DFT results

formula; symmetry; case; method; mean atomic volume [Å³ per atom]; observed
La8P3NS3; R-3m; -2% biaxial strain in the (10-10) plane; GGA-PBEsol; 26; -
B11 TiAu; -; -; MS-PBEl; 17; TiAu (Pm-3m): volume 17.23 Å³/atom (diffraction)